DFT results

## Cu on Ge(111)
r2SCAN results
interface energy: 0.88 J/m²

## rock-salt PbSe in Fm-3m, +1.2% biaxial strain in the (110) plane
PBEsol results
remark: doubtful: the gap is so narrow that the bands may be crossed or inverted
calculated smallest direct gap: 0.215 eV
experiment: unstrained PbSe (rocksalt, Fm-3m): smallest direct gap 0.29 eV (300 K)

## strontium orthoplumbate in No. 11
r2SCAN+rVV10 results
formation energy: -2.11 eV/atom
experiment: Sr2PbO4 (Pbam): formation enthalpy -2.317 eV/atom (powder, 298.15 K, isoperibol solution calorimetry in 6M HCl)

## aluminium selenide in No. 9, at 600 K
r2SCAN+rVV10 results
lattice thermal conductivity (a): 3.5 W/(m K)
lattice thermal conductivity (b): 2.9 W/(m K)
lattice thermal conductivity (c): 3.7 W/(m K)

## Ru2Ir9Co in No. 123
r2SCAN results
calculated band gap: 0.00 eV

## Mg2SnZnO4 in P2/m, at 16 GPa
r2SCAN results
onset of strong absorption (10 per μm): 1.357 eV
reflectance at 589 nm: 16.93 %
refractive index at 589 nm: 2.151
extinction coefficient at 589 nm: 0.655
refractive index at 193 nm: 1.933
extinction coefficient at 193 nm: 0.922

## Ca2YSbO6 in R-3
r2SCAN + SOC results
valence spin splitting: 0.00 meV
valence spin splitting coefficient α: 0.00 eV Å
conduction spin splitting: 0.00 meV
conduction spin splitting coefficient α: 0.00 eV Å

## Sr2YGeS5 in No. 36
r2SCAN results
electrons per atom (filled shells, Y 4d): 1.7
electrons per atom (filled shells, Ge 4s): 1.5
band centre from the Fermi level (filled shells, Ge 4s): -9.50 eV
electrons per atom (filled shells, Ge 4p): 2.1
electrons per atom (filled shells, S 3p): 4.9
band centre from the Fermi level (filled shells, S 3p): -3.80 eV

## inverse spinel magnesium ferrite in No. 74
AM05 results
isotropic shear modulus: 70.1 GPa
isotropic Young's modulus: 183 GPa
isotropic Poisson's ratio: 0.307
experiment: MgFe2O4 (alloy, Fd-3m): shear modulus 80.1 GPa (ultrasonics at 300 MPa)

## FeMoO4Cl in No. 129
r2SCAN+U results
mean Bader basin volume (Fe): 8.5 Å³
mean Bader basin volume (Mo): 10.7 Å³
mean Bader basin volume (O): 17.0 Å³
mean Bader basin volume (Cl): 31.4 Å³

## Mn3FeGe2 in No. 72
r2SCAN results
electrons per atom (filled shells, Mn 3d): 5.7
band centre from the Fermi level (filled shells, Mn 3d): -2.99 eV
electrons per atom (filled shells, Fe 3d): 6.8
band centre from the Fermi level (filled shells, Fe 3d): -2.83 eV
electrons per atom (filled shells, Ge 4s): 1.5
band centre from the Fermi level (filled shells, Ge 4s): -9.58 eV

## NiV2Te5 in No. 63
r2SCAN+rVV10 results
states at Fermi level with spin-orbit coupling: 0.68 per eV per atom